alpha-P4S3 (space group Pnma) | B3LYP (remark: it relaxed far from the starting structure) | theoretical E_gap 4.59 eV
Ga₃AlN₃P (space group R3m, #160), under biaxial strain of +2% in the (0001) plane | M05 | theoretical E_gap 1.75 eV
Na2PdPb (space group C2/m) | HSE06 | theoretical E_gap 0.00 eV
Sr2RhO5 (space group P212121) | HSE06 | theoretical E_gap 1.27 eV
zirconium telluride ZrTe₅ (space group Cmcm, #63) | HSE06 | theoretical E_gap 0.00 eV; vs experiment: band gap = 0.04 eV (255 K, ARPES)
sodium neodymium terbium selenide Na₃Nd₂TbSe₆ (space group C2/m, #12) | r2SCAN+rVV10 (remark: 4f levels left out) | theoretical E_gap 2.09 eV
Mg₃Cd₃SeSTe₄ (space group Cm, #8), 2/2 superlattice | HLE16 | theoretical E_gap 2.21 eV
Sr₂B₂O₅ (space group Immm, #71) | HSE06 | theoretical E_gap 4.76 eV
rubidium zinc gold telluride RbZnAuTe₂ (space group Cmme, #67) | PBEsol | theoretical E_gap 1.17 eV
C8H4F6N4Zn (space group P64) | HSE06 | theoretical E_gap 5.70 eV
niobium indium gallium carbide Nb₄InGaC₂ (space group P-6m2, #187) | optB88-vdW | theoretical E_gap 0.00 eV
barium copper tin antimonide Ba₂Cu₄SnSb₃ (space group P-4m2, #115) | r2SCAN | theoretical E_gap 0.00 eV
iridarsenite (IrAs2) (space group P21/c) | HSE06 | theoretical E_gap 1.31 eV; vs experiment: optical gap = 1.0 eV (298 K, approximate)
AgCuCdSiTe₄ (space group I-4, #82), under biaxial strain of +1% in the (110) plane | HSE06 | theoretical E_gap 1.09 eV
calcium tin telluride Ca₂SnTe₃ (space group Immm, #71) | HISS+SOC | theoretical E_gap 1.55 eV
zinc vanadium oxide Zn₂V₃O₈ (space group P-1, #2) | HSE06 | theoretical E_gap 2.57 eV
silver lead cadmium oxide AgPbCdO₄ (space group Imma, #74) | HSE06 | theoretical E_gap 0.77 eV
cubic spinel Zn₂GeO₄ (space group Fd-3m, #227) | HSE06 | theoretical E_gap 3.47 eV; vs experiment: Zn2GeO4 (R-3): band gap = 4.68 eV
magnesium copper fluoride MgCu₂F₁₂ (space group P-4m2, #115), under 2 GPa pressure | PBEsol+D3(BJ) | theoretical E_gap 0.00 eV
bismuth iron oxide Bi₅Fe₂O₁₂ (space group C2/m, #12) | r2SCAN+U | theoretical E_gap 0.13 eV
Nb3SeICl6 (space group P3m1) | r2SCAN+rVV10 | theoretical E_gap 0.94 eV
Ta₄C₂SeS₃ (space group Pm, #6) | r2SCAN+D3(BJ) | theoretical E_gap 0.00 eV
Y₈IrZn₂ intermetallic (space group C2/m, #12) | HSE06 | theoretical E_gap 0.00 eV
MnRu2Li (space group R-3m), at 9 GPa | PBEsol+DMFT | theoretical E_gap 0.00 eV
CoNi4Cu3 (space group P3m1) | PBEsol | theoretical E_gap 0.00 eV
KZn₄(BO₃)₃ (space group P2/c, #13) | B3LYP | theoretical E_gap 4.89 eV
LaAgMgGa₄ intermetallic (space group P4/mmm, #123) | LDA | theoretical E_gap 0.00 eV
MgTi2O4 (space group P1) | r2SCAN+U | theoretical E_gap 0.58 eV
Pb₂SiGe₂ (space group Cm, #8) | mBEEF | theoretical E_gap 0.00 eV
(H₃O)₂HfF₆ (space group C2/c, #15) | HSE06 | theoretical E_gap 9.62 eV
francium cesium copper bromide Fr₃CsCuBr₃ (space group Amm2, #38) | LDA | theoretical E_gap 2.13 eV
K2GaI5 (space group I4mm) | HSE06 | theoretical E_gap 2.08 eV